Computed values

We ran r²SCAN+rVV10 on Cs2MgPo2 (space group Ibam) and found that its hole effective mass along the c axis is 0.95 m₀, its hole effective mass along b is 1.2 m₀ and its mh* along a is 2.6 m₀.
When Ta2O5 (space group Pmmn) (-3% biaxial strain in the (001) plane) is calculated with r²SCAN+SOC, the volume is 13 Å³ per atom. When unstrained Ta2O5 (Pmmm) is measured, the volume is 12.73 Å³/atom (diffraction).
We ran r2SCAN on Co3Pt5 (space group Cmmm) (no spin) (remark: doubtful: the reference from which the result counts may be unsound) and found that its total energy with respect to the ferromagnetically initialised solution is 812.2 meV per Co atom.
When Ti6PdSb (space group Pm-3) is calculated with r²SCAN-L, the near-Fermi-level density of states (DOS, window half-width ≈ 0.2 eV) is 0.996 states/eV per atom.
We ran r²SCAN+rVV10 on trigonal radium strontium nitride (Ra₂SrN₂) (space group P3̄m1, no. 164) and found that its Ra 6d PDOS at EF (states/eV/Ra atom) is 0.017, its Sr 4d PDOS at EF (states/eV/Sr atom) is 0.013 and its N 2p PDOS at EF (states/eV/N atom) is 0.11.
When tetragonal CdZr₂Mo intermetallic (space group P4/mmm, no. 123) is calculated with MS-B86bl, the near-Fermi-level density of states (DOS, window half-width ≈ 0.2 eV) is 0.840 states/eV per atom.
When tetragonal lanthanum cobalt nickel arsenide (LaCoNiAs₂) (space group P4/nmm, no. 129) is calculated with r2SCAN, the ħω_p is 3.59 eV, the vF,rms is 3.83 ×10⁵ m/s, the electrical resistivity times electron MFP is 16.8 ×10⁻¹⁶ Ω m², the lowest Drude plasma frequency is 2.61 eV, the ωp,max is 3.99 eV and the resistivity scaling figure of merit ρλ for the best axis is 14.1 ×10⁻¹⁶ Ω m².
When trigonal Y₂Pd₆Sn intermetallic (space group P3̄m1, no. 164) is calculated with r2SCAN, the NN Pd–Sn separation is 2.59 Å and the NN Y–Pd separation is 2.97 Å.
We ran r2SCAN on orthorhombic La₃CuZn₂ intermetallic (space group Cmmm, no. 65) and found that its absorption cross section per particle volume (C_abs/V) for a small sphere immersed in water, 400 to 700 nm is 21 μm²/μm³ and its absorption cross section per particle volume (C_abs/V) for a small sphere immersed in water, 700 to 1350 nm is 5.6 μm²/μm³.
We ran r2SCAN on orthorhombic silver telluride (Ag₂Te₃) (space group Immm, no. 71) and found that its volume is 29 Å³ per atom.
We ran r2SCAN on lithium incorporated on the gallium sublattice neighboring lithium incorporated on the gallium sublattice in β-gallium oxide (remark: Li_Ga–Li_Ga(-4) may not be converged) and found that its lowest calculated energy vs. the NN pair (charge -4, separation 4.34 Å) is -0.12 eV.
We ran SOGGA on trigonal ordered In₀.₅Al₂.₅As₂Bi (space group P3m1, no. 156) and found that its c33 is 101.2 GPa, its c44 is 13.81 GPa, its Poisson's ratio (Voigt–Reuss–Hill average) is 0.357, its isotropic aggregate VP is 3.996 km s⁻¹, its isotropic aggregate VS is 1.887 km s⁻¹ and its Debye temperature from elastic constants is 212.9 K.
When hexagonal BaCmSi₄N₇ (space group P6₃mc, no. 186) is calculated with r²SCAN shifted to the HSE06 gap, the ordinary-ray index of refraction at a wavelength of 589 nm is 2.23 and the refractive index for 589 nm light polarised parallel to the c-axis is 2.24.
When hexagonal barium gallium oxide (BaGa₄O₇) (space group P6₃/m, no. 176) is calculated with r2SCAN, the frequency of the strongest Raman-active phonon is 454 cm^-1, the strongest Raman peak area as % of total spectral area is 24, the Raman efficiency (strongest line) is 32 ×10⁻⁹ per cm per sr, the Raman scattering efficiency integrated over the whole spectrum is 130 ×10⁻⁹ per cm per sr and the average electronic dielectric constant is 3.53.
When hexagonal scandium tantalum boride (Sc₂TaB₆) (space group P6/mmm, no. 191) is calculated with r2SCAN, the modulus of rigidity is 245 GPa, the E-modulus is 547 GPa, the Poisson's ratio (μ) is 0.12, the mass density is 6.49 g/cm³, the bulk modulus of elasticity is 236 GPa and the elastic anisotropy (universal index) is 0.11.
We ran r²SCAN+rVV10 on Ti3Se2S4 (space group P3m1) and found that its ħω_p is 1.27 eV, its vF,rms is 3.18 ×10⁵ m/s, its electrical resistivity times electron MFP is 117 ×10⁻¹⁶ Ω m², its lowest Drude plasma frequency is 0.36 eV, its ωp,max is 1.53 eV and its resistivity scaling figure of merit ρλ for the best axis is 83.7 ×10⁻¹⁶ Ω m².